Calculated properties

Compound, Symmetry, Case, Functional, Remark, Result, measured
Ni15IrGe4, P4/mmm, -, r2SCAN, -, calculated electronic band gap E_g with SOC included 0.00 eV, -
BGa3P3Sb, Amm2, -, PBEsol, -, lowest q = 0 optical phonon frequency ν_opt (minus sign if imaginary) 74.45 cm^-1, -
CsAgHfTe3, P21/m, Al on Hf's site, r2SCAN+rVV10 with HSE06 band edges, -, (-/0) acceptor level above the valence band 0.03 eV; (-/0) acceptor level below the conduction band 0.74 eV, -
Ba3O9SrTe2, P-3m1, -, r2SCAN, -, dip position in the reflection spectrum 520 nm; reflectance at the dip minimum 6 %, -
Bi2Ti4O11, C2/c, -, r2SCAN+U, -, volume per atom 12.3 Å3/atom, volume = 12.19 Å³/atom (diffraction)
Ba2MgGa2P4, C2/m, "interstitial H, in the growth that favours it most", r2SCAN with HSE06 band edges, further charges may be stable, formation energy with the Fermi level at midgap 0.80 eV, -
alpha-quartz O2Si, -, (Li_i–Zr_Si) defect complex, HSE06, -, total magnetic moment in charge state +1 0 Bohr magnetons; total magnetic moment in charge state 0 1 Bohr magnetons, -
Cu3GaPt4, I4/mmm, -, r2SCAN, -, volume per atom 13.7 Å3/atom, -
D022 VAl3, I4/mmm, "As substituting for V, 1 in 9", SOGGA11, -, electronic density of states near the Fermi level (within about 0.4 eV) 0.391 states/eV per atom, -
Fr3InP2, Ibam, -, r2SCAN+rVV10, -, principal EFG component V_zz at the In site -2.76 ×10²¹ V/m²; (V_xx − V_yy)/V_zz at the In site 0.37; In quadrupolar coupling constant C_Q (absolute value) 51.5 MHz; highest-frequency In NQR line 8.49 MHz; principal EFG component V_zz at the P site -6.51 ×10²¹ V/m²; (V_xx − V_yy)/V_zz at the P site 0.31, -
Ba2C6CaN6O6, R-3, holes in the valence band, r2SCAN+SOC, "The holes are so heavy that they may hop rather than move in bands, which the calculation assumes", thermoelectric power at 900 K and a carrier density of 1e+18 cm⁻³ 852 μV/K; thermoelectric power at 900 K and a carrier density of 1e+19 cm⁻³ 653 μV/K; thermoelectric power at 900 K and a carrier density of 1e+20 cm⁻³ 455 μV/K; thermoelectric power at 900 K and a carrier density of 1e+21 cm⁻³ 256 μV/K, -
N8Nb3Zr4 (-212), P-1, -, r2SCAN, -, WF 2.43 eV, -
Cu3ScZr2, P4/mmm, -, r2SCAN, -, DOS at E_F 0.62 per eV per atom, -
amorphous Al2O3 with a Ba3In overlayer, -, -, r2SCAN, a learned potential made the glass; this method failed a lab check: effective work function on HfO₂, effective work function (EWF) 3.233 eV, -
N3WY, Ama2, holes in the valence band, HSE06+SOC, -, thermoelectric power at 300 K and a carrier density of 1e+18 cm⁻³ 675 μV/K; thermoelectric power at 300 K and a carrier density of 1e+19 cm⁻³ 477 μV/K; thermoelectric power at 300 K and a carrier density of 1e+20 cm⁻³ 284 μV/K; thermoelectric power at 300 K and a carrier density of 1e+21 cm⁻³ 117 μV/K, -
Ag5Zn4, I4/mmm, -, r2SCAN, -, "plasma energy ħω_p 8.23 eV; root-mean-square Fermi velocity 12.9 ×10⁵ m/s; ρλ 9.52 ×10⁻¹⁶ Ω m²; ω_p,min 8.01 eV; largest intraband plasma frequency 8.66 eV; resistivity × MFP along the best axis 8.83 ×10⁻¹⁶ Ω m²", -
AlC2NSi2, P3m1, -, DD-r2SCANH, -, calculated band-gap energy 2.25 eV, -
Ag2BaZn4, I4/mmm, -, r2SCAN, -, volume-normalised absorption cross-section of a small spherical particle in water over 400–700 nm 13 μm²/μm³; volume-normalised absorption cross-section of a small spherical particle in water over 700–1350 nm 5.0 μm²/μm³, -
Ca3Mg, Pm-3m, -, r2SCAN, -, volume per atom 36.9 Å3/atom, -
BGa6Ta10, P-31m, -, r2SCAN, -, perceptual lightness L* 78; CIE 1976 a* coordinate -2; CIELAB b* 4; C* (CIELAB color) 5, -
AsAuCa2, Fm-3m, absolute temperature 300 K, r2SCAN, -, lattice thermal conductivity 1.4 W/m·K; lattice contribution to thermal conductivity in the isotopically pure limit 1.4 W/m·K; lattice thermal conductivity at a crystallite size of 100 nm 1.1 W/m·K; lattice heat diffusivity 0.81 mm²/s; isochoric heat capacity per unit volume 1.70 MJ/(m³ K); heat-capacity-weighted relative anharmonic linewidth (% of phonon frequency) 6.8, -
GaLa4Mg2N2Tl, I4/mmm, -, HISS, -, calculated band-gap energy 0.00 eV, -
Ag9BaSr2, R-3m, -, r2SCAN, -, real part of the relative permittivity at 633 nm -13; absorptive part ε_2 of the complex permittivity for 633 nm light 7.7, -
CrI12Zr6, R-3, -, r2SCAN+rVV10, -, bulk/shear modulus ratio 1.33; longitudinal acoustic velocity 2.82 km s⁻¹; v_t 1.72 km s⁻¹; average sound speed v_avg 1.90 km s⁻¹; θ_D 175 K; lower limit of lattice thermal conductivity 0.33 W/m·K, -
BaLi2Te2, I4/mmm, -, "diffusion Monte Carlo on cohesion (with LDA's fixed nodes, against r2SCAN)", -, ΔE_coh (DMC − DFT) 0.12 eV atom⁻¹, -
BeNiW, Ama2, -, r2SCAN, -, compression modulus 260 GPa, -
Cu2HgS4Sn, Pmn2_1, -, r2SCAN, -, Bader volume averaged over Cu sites 14.1 Å3; Bader volume averaged over Hg sites 24.2 Å3; Bader volume averaged over Sn sites 19.0 Å3; Bader volume averaged over S sites 24.8 Å3, -
AtBr3Fr4, Cmmm, -, r2SCAN+rVV10 shifted to the HSE06 gap, -, static index of refraction (electronic only) 1.70; electronic part of the relative permittivity (ε_el) 2.88; refractive index n (λ = 589 nm) 1.73; optical anisotropy Δn in the long-wavelength limit 0.002; birefringence (λ = 589 nm) 0.003; Abbe number V_d 29, -
O5Se2Zn, C2/c, -, r2SCAN+SOC, -, band gap E_g including spin-orbit coupling (r2SCAN) 3.47 eV, -
BaMg3(CO3)4, R32, "interstitial O, in the growth that favours it most", r2SCAN with HSE06 band edges, further charges may be stable, formation energy in the 0 charge state with the Fermi level at the valence band maximum 3.17 eV; formation energy in the -1 charge state with the Fermi level at the valence band maximum 5.71 eV; formation energy in the -2 charge state with the Fermi level at the valence band maximum 8.76 eV, -
HfO4Zn2, Imma, "neutral point defect V_Zn (4-fold site), relative to the pure elements, supercell of 28 atoms", PBEsol, -, energy of formation 5.55 eV, -
InPO4(011)/Ta3N5(110), -, -, r2SCAN+rVV10, -, ideal work of separation (W_sep) 1.49 J/m2; smallest cross-interface atomic separation 2.02 angstrom; interface dipole potential step ΔV 1.21 eV, -